Reported measurements

composition	conventional cell volume (experimental) [Å³]
PbFe12O19 (magnetoplumbite, P63/mmc, Z = 2)	688
SrO (rocksalt, Fm-3m, Z = 4, 298 K)	137
Mg2SiO4 (Imma, 56 atoms per cell, diffraction)	539
InH10N2Cl5O (Pnma, Z = 4, diffraction)	1010
Hf2Fe (Fd-3m, Z = 32, diffraction)	1760
TcCl3 (C2/m, 16 atoms per cell, 100 K, diffraction)	342
Si (Ia-3, 16 atoms per cell, polycrystal, X-ray diffraction)	291
Fe (Fm-3m, 4 atoms per cell, diffraction)	46
La5Re3NiO16 (P-1, 25 atoms per cell, diffraction)	322
Er2Be2SiO7 (tetragonal, P-421m, 24 atoms per cell, 300 K, x-ray diffraction)	250
ZrNiSn (F-43m, Z = 4, diffraction)	227
AuSn (NiAs type, P63/mmc, Z = 2)	89